Calculated properties

When Pd$_{12}$AgAl$_{3}$ [P4/mmm] is calculated with r²SCAN, the unscreened plasma energy of free electrons is 4.21 eV, the least unscreened plasma energy over polarisations is 4.15 eV, the plasmonic quality −ε1/ε2 at 633 nm is 0.41, the sunlight absorbed by an opaque piece is 33 %, the daylight through a 10 nm film is 23 % and the width of hyperbolic range is 0.00 eV.

When Rh2Zn4GeSi [P-6m2] is calculated with r²SCAN, the field gradient Vzz (Ge) is 19.9 ×10²¹ V/m², the field gradient's asymmetry (Ge) is 0.00, the quadrupole coupling size (Ge) is 94.4 MHz, the highest NQR line (Ge) is 15.7 MHz, the field gradient Vzz (Si) is 7.57 ×10²¹ V/m² and the field gradient's asymmetry (Si) is 0.00.

We ran PBEsol+DMFT on MnGe [P2$_{1}$3] (-1% biaxial strain in the (111) plane) and found that its largest lasting moment of a d shell in the paramagnet is 1.246 μB, its largest instantaneous moment of a d shell is 2.273 μB and its mass enhancement of the quasiparticles is 2.605.

When Cd5S4Se [R3m] is calculated with revTPSS, the computed band gap is 0.89 eV.

When a vacancy on the O sublattice in PbSb2O6-type CaSb$_{2}$O$_{6}$ is calculated with r2SCAN with HSE06 band edges, the unpaired electrons (charge +2) is 0.00, the unpaired electrons (charge +1) is 1, the unpaired electrons (charge 0) is 0.00 and the unpaired electrons (charge -1) is 1.

When RbHgF$_{5}$ [C2/m] is calculated with r²SCAN, the bulk modulus is 21 GPa.

We ran r²SCAN on SrCu2O4 [I41/a] and found that its computed least direct gap slope with log volume is -2.50 eV and its hydrostatic bulk modulus is 116 GPa.

We ran HISS on Sc$_{4}$GeSe$_{3}$ [Cmmm] and found that its bulk modulus is 87 GPa.

Experiment gives FeBe2 (P63/mmc) a volume of 8.84 Å³/atom (diffraction). When C14 FeBe2 [P63/mmc] is calculated with r²SCAN, the volume is 8.6 Å³ per atom.

We ran r²SCAN on Sr2Mg5As3N2 [I4/mmm] and found that its states at the Fermi level is 0.35 per eV per atom.

When Ca$_{3}$Mg$_{2}$Ni$_{2}$As$_{4}$ [P$\bar{3}$m1] is calculated with r²SCAN, the mean Bader charge (Ca) is 1.44 e, the mean Bader charge (Mg) is 1.59 e, the mean Bader charge (Ni) is -0.27 e and the mean Bader charge (As) is -1.74 e.

When Ti$_{3}$Co$_{2}$Pd [P4/mmm] is calculated with r²SCAN, the resistivity times mean free path along worst axis is 106 ×10⁻¹⁶ Ω m².